Calculated properties

compound & symmetry & system & method & remark & result & measured \\
\hline
MgGa2SnN4 & Pmn2_1 & - & r2SCAN meta-GGA & - & electronic contribution to the dielectric constant from r2SCAN 5.59 & - \\
Mg2Zn16Ga & R3m & - & r2SCAN meta-GGA & - & unscreened free-carrier plasma energy ħω_p 5.74 eV; unscreened plasma energy (minimum over polarisation directions) 5.59 eV; ħω of the lowest plasmon 12.09 eV; plasmonic quality factor −ε1/ε2 at 633 nm 0.81; solar absorptance at zero transmittance 19 %; light transmittance τv of a 10 nm layer 10 % & - \\
Sb4Te3 & R-3m & - & r2SCAN+rVV10 & - & real dielectric function ε1(633 nm) -13; Im(ε) at 633 nm 55 & - \\
Mg3Cd2ZnSe6 & P3m1 & neutral cadmium vacancy (V_Cd) (site 2 of 2), 48 atoms/cell & r2SCAN+D3(BJ)-ATM & doubtful: the moment doesn't fit the electron count, so bands are partly filled on this k-mesh & computed width of the largest electronic gap close to EF 1.728 eV; computed energy gap between occupied and unoccupied states 0.000 eV & - \\
LaNi2B2 & I4/mmm & - & r2SCAN meta-GGA & - & ΔEf -0.40 eV atom⁻¹ & - \\
Ta2WN3 & Amm2 & - & GGA-PBEsol & - & resistivity ρ at 300 K 36.4 micro-ohm cm & - \\
Ti6BN3 & P21/m & (10-3) surface & r2SCAN meta-GGA & - & surface energy σ 2.33 J/m² & - \\
CuCl(110)/Ga2AsP(112) [zincblende (110)] interface, fit 2 & - & - & r2SCAN+rVV10 with dielectric-dependent hybrid r2SCAN band edges & not checked against measurements & valence band discontinuity ΔEv (positive if higher in the film) -0.81 eV; conduction band discontinuity ΔEc (positive if higher in the film) 0.39 eV & - \\
BiPO4 (bismuth(III) phosphate) & P2_1/m & interstitial oxygen (O_i), in the growth regime where the defect forms most readily & r2SCAN with HSE06 band edges & further charges may be stable & defect formation energy ΔHD,q (q = +1, EF = EV) 2.31 eV; defect formation energy ΔHD,q (q = 0, EF = EV) 3.18 eV; defect formation energy ΔHD,q (q = -1, EF = EV) 5.71 eV; defect formation energy ΔHD,q (q = -2, EF = EV) 7.82 eV & - \\
orthorhombic silicon phosphide & Cmc2_1 & n-type carriers & HSE06 + spin-orbit coupling & - & thermopower at 900 K for a doping level of 1e+18 cm⁻³ -719 uV/K; thermopower at 900 K for a doping level of 1e+19 cm⁻³ -521 uV/K; thermopower at 900 K for a doping level of 1e+20 cm⁻³ -325 uV/K; thermopower at 900 K for a doping level of 1e+21 cm⁻³ -143 uV/K & - \\
fluorite-type strontium fluoride & - & nonmagnetic calculation & r2SCAN meta-GGA & - & computed Eg (direct) 7.70 eV & - \\
Pa2O4Se & R-3m & - & r2SCAN meta-GGA & - & convex hull distance ΔE_hull 0.0 meV per atom; cohesive energy 7.22 eV atom⁻¹; volumetric mass density 10.06 g/cm³; E_form (SOC) -3.435 eV atom⁻¹ & - \\
HgBe3Se3Te & P3m1 & - & r2SCAN+rVV10 & - & DOS near EF (about ±0.2 eV) 0.344 states/eV per atom & - \\
NdCo2In & Pmma & - & r2SCAN meta-GGA & - & electric field gradient Vzz at In 3.04 ×10²¹ V/m²; asymmetry parameter of the electric field gradient at In 0.40; abs(CQ) for In 56.8 MHz; highest-frequency In NQR line 9.35 MHz & - \\
TaI2Cl3 & P-1 & interstitial H & r2SCAN+rVV10 with HSE06 band edges & - & number of unpaired electrons in the +1 charge state 0.00; number of unpaired electrons in the 0 charge state 1; number of unpaired electrons in the -1 charge state 0.00 & - \\
SrCdHf2O6 & Cmcm & - & r2SCAN meta-GGA & - & net magnetic moment μ 0.00 μB per atom & - \\
beta-beryllia & - & (001) in-plane biaxial strain of -1% & PET-OMAD-S+D3(BJ) (machine-learned potential) & - & average volume per atom 6.9 Å³/atom & unstrained BeO (P42/mnm): volume = 6.97 Å³/atom (diffraction) \\
BiZn2VO6 & P-1 & zinc vacancy (Vac_Zn), site multiplicity 2, Wyckoff letter i, coordinates 0.28, 0.91, 0.59 & r2SCAN with HSE06 band edges & further charges may be stable & charge-state transition level (+2/−1) referenced to the VBM 1.03 eV; charge-state transition level (+2/−1) under the CBM 3.01 eV; charge-state transition level (−1/−2) referenced to the VBM 1.32 eV; charge-state transition level (−1/−2) under the CBM 2.72 eV & - \\
Mg5Ga2Sn & I4/mcm & - & r2SCAN meta-GGA & - & reflectance at 450 nm 70 %; reflectance at 550 nm 67 %; reflectance at 633 nm 66 %; reflectance at 650 nm 66 % & - \\
C8H14ClGaN6S2 & P-1 & - & r2SCAN+rVV10 shifted to the HSE06 gap & - & computed energy difference ΔE (absorption onset minus band gap) 0.05 eV; photon energy hν at the 10 per micron onset of direct absorption 2.36 eV; direct absorption coefficient at 589 nm 0.00 per μm; ideal solar cell efficiency for a 0.5 μm thick absorber with direct absorption only 14.2 % & - \\
Cu3Au-type TiPt3 & - & - & PBEsol+DMFT & - & largest screened d-shell local moment in the paramagnetic phase 0.098 μ_B; max. d-shell μ_inst 1.554 μ_B; quasiparticle mass enhancement 1/Z 1.080 & - \\
Ag2CoV2S6 & C2/m & - & r2SCAN shifted to the HSE06 gap & - & long-wavelength limit of the optical refractive index n∞ 3.20; high-frequency relative permittivity 10.2; 589 nm refractive index 3.24; birefringence Δn at long wavelengths 0.525; birefringence value (Δn) at λ = 589 nm 1.231; photon energy hν at the 1 per micron onset of direct absorption 1.35 eV & - \\
CaMn2Sn2 & I4/mmm & on the lattice of BaMn2Sn2 & PET-OMat-S (machine-learned potential) & without LO-TO splitting & highest-frequency Γ mode without LO–TO splitting 174 cm^-1 & - \\
C5H9Cl4FeN2 & P2_1 & - & r2SCAN+rVV10 & - & H–C nearest-neighbor distance 1.08 Å; N–C nearest-neighbor distance 1.33 Å; Fe–Cl nearest-neighbor distance 2.19 Å & - \\
RbFe2Cl6 & C2 & - & r2SCAN+U+rVV10 & - & electron effective mass 11.00 m₀ & - \\
YTeAt & Pmmn & - & r2SCAN+rVV10 & - & mh* (DOS) 0.74 m₀; effective density of states for holes at room temperature 1.6e+19 per cm³; splitting of the top two valence bands 0.02 eV & - \\
LaYNi2B2N2 & P4mm & - & r2SCAN meta-GGA & - & reflectance trough wavelength 480 nm; reflectance at the dip 31 % & - \\
Cr2TiTe4 & C2/m & (20-1) surface, ending in Te over Cr & r2SCAN+rVV10 & - & surface energy σ 0.44 J/m² & - \\
LaHfRh2 & P4/mmm & - & r2SCAN+SOC & - & computed band gap 0.00 eV & - \\
InWO4 & Cmmm & T = 600 K & r2SCAN+U & - & median speed of the phonons responsible for heat conduction along the hardest heat-flow direction 2.4 km/s; median lifetime of heat-carrying phonons along the direction of lowest thermal conductivity 7.1 ps & - \\
W2Ge & P4/nmm & - & rev-vdW-DF2 & - & ΔEf 0.05 eV atom⁻¹ & - \\
Ag2Au & Immm & (110) face & r2SCAN meta-GGA & - & surface energy σ 0.92 J/m² & - \\